Computed values

Li6NBr3 in P2_1/c, #14 was studied in r2SCAN, where its non-SOC r2SCAN band gap equals 2.89 eV.
Within r2SCAN, La3NiSi3 in Imm2, #44 is found to have a bulk modulus B of 70 GPa.
Within r2SCAN+rVV10, In2PoSe2 in I4_1md, #109 is found to have a principal EFG component Vzz at the Se site of -6.51 ×10²¹ V/m² and an asymmetry parameter of the electric field gradient at Se of 0.35.
Within r2SCAN, caustic potash (KOH) in P2_1/c, #14 is found to have an avg. Bader vol. (K) of 19.7 Å^3, an avg. Bader vol. (O) of 19.0 Å^3 and an avg. Bader vol. (H) of 2.1 Å^3.
Pd3ZnB in Cc, #9 was studied in r2SCAN, where its volume-specific absorption cross-section σ_abs/V of a small sphere in H₂O (400–700 nm) equals 18 μm²/μm³ and its volume-specific absorption cross-section σ_abs/V of a small sphere in H₂O (700–1350 nm) equals 5.9 μm²/μm³.
Within HSE06, KReBr6 in C2/c, #15 is found to have a calculated minimum direct band gap of 0.64 eV.
Fe9Co7 in Pm-3m, #221 was studied in r2SCAN+DMFT at 600 K with a fixed double counting, where its share of the density of states projected onto magnetic ions at the poorer gap edge in dynamical mean-field theory (0 if there is no gap or a wide band sets it) equals 0.00 % and its site-averaged persistent magnetic moment μ_Fe in DMFT equals 2.23 Bohr magnetons.
Within r2SCAN, BaAg2GeF8 in P2/m is found to have an elastic constant C46 of -2.4 GPa.
Within r2SCAN, Ti3GeN4O2 in P1, #1 is found to have an E_f of -1.66 eV/atom.
Within HSE06, Y3Mg2Sb3O14 in R-3m, #166 is found to have a calculated minimum direct band gap of 4.89 eV, a calculated Eg (with SOC) of 4.88 eV and a calculated minimum direct band gap with spin-orbit coupling of 4.88 eV.
Co2AlSi in Fm-3m, #225 (↑↓↑↓ spin stacking of (001) planes) was studied in PBEsol, where its calculated energy gap equals 0.00 eV.
CaMoON2 in P1, #1 was studied in r2SCAN, where its Pugh's ductility index (B/G) equals 1.82, its speed of longitudinal sound waves equals 6.73 km/s, its shear sound velocity equals 3.79 km/s, its average sound speed v_avg equals 4.22 km/s, its Debye temperature θD equals 544 K and its minimum lattice thermal conductivity equals 1.5 W/mK.
stannite copper cadmium tin selenide in I-42m, #121 was studied in r2SCAN (remark: doubtful), where its mean phonon thermal conductivity κph at a temperature of 300 K equals 5.433 W/mK, its lattice thermal conductivity perpendicular to the c axis at 300 K equals 5.638 W/mK, its lattice thermal conductivity κL along c at 300 K equals 5.024 W/mK and its mean phonon thermal conductivity κph at 300 K, excluding phonon-isotope scattering equals 5.484 W/mK. As measured, Cu2CdSnSe4 (I-42m) has a thermal conductivity of 1.01 W/(m K) (stannite, 298 K) and a thermal conductivity of 2.9 W/(m K) (polycrystal, 295 K, laser flash).
PrZr3F15 in R3m was studied in r2SCAN, where its shortest Zr–F bond length equals 1.98 Å and its shortest Pr–F bond length equals 2.36 Å.
Ni14GaSn in P4/mmm, #123 was studied in r2SCAN, where its E_f equals -0.06 eV/atom.
Within r2SCAN+rVV10, SrCaLaBiO6 in Pc is found to have an E_f of -2.71 eV/atom.
Mobile electrons in Sr4SnTe5 in I4/mmm, #139 was studied in r2SCAN + spin-orbit coupling (remark: The undoped crystal's own electrons and holes change the coefficient by 10 μV/K or more up to 10¹⁸ per cm³ at 900 K, and the second set's often at heavier doping and lower temperature too. Those values hang on the gap, and on giving electrons and holes the same relaxation time. r2SCAN usually makes a gap too narrow. HSE06 gives these bands a gap of 1.07 eV), where its Seebeck coefficient S at T = 600 K and doping concentration 1e+18 cm⁻³ equals -493 μV/K, its Seebeck coefficient S at T = 600 K and doping concentration 1e+19 cm⁻³ equals -299 μV/K, its Seebeck coefficient S at T = 600 K and doping concentration 1e+20 cm⁻³ equals -146 μV/K and its Seebeck coefficient S at T = 600 K and doping concentration 1e+21 cm⁻³ equals -58 μV/K.
K2AgPu2S6 in C2/m, #12 was studied in r2SCAN+rVV10, where its energy above the hull (EAH) equals 115 meV atom⁻¹, its crystal binding energy relative to isolated atoms equals 4.20 eV/atom, its ρ equals 4.80 g/cm^3 and its formation enthalpy with spin-orbit coupling equals -1.398 eV/atom.
Within r2SCAN+U, KFeBP2O8(OH) in P2_1/c, #14 is found to have a magnitude of the B quadrupole coupling constant of 0.212 MHz and a max. NQR freq. (B) of 0.114 MHz.
AgHf2N3 in P-3m1 was studied in PBEsol, where its lowest optical phonon frequency at Γ (imaginary shown as negative) equals -61.54 cm^-1.
Within r2SCAN, Pd4Pt4Al in I4/mmm, #139 is found to have a volume of 14.9 Å³ per atom.
the cubic indium antimonide (110)/zircon-type gadolinium vanadate (100) interface was studied in r2SCAN+rVV10 with HSE06 band edges (remark: 4f levels left out), where its band offset VBM(InSb) − VBM(GdVO4) equals 4.06 eV.
Within r2SCAN, Cs4Au3 in I-43d, #220 (remark: metallic, and in good metals electrons carry most of the heat) is found to have a Pugh's ductility index (B/G) of 2.14, a speed of longitudinal sound waves of 1.72 km/s, a shear sound velocity of 0.92 km/s, an average sound speed v_avg of 1.03 km/s, a Debye temperature θD of 86 K and a minimum lattice thermal conductivity of 0.16 W/mK.
Within r2SCAN, the 193Ir Mössbauer spectrum of Mg17IrAl11 in Cm is found to have an iridium isomer shift referenced to metallic iridium of 0.22 mm/s.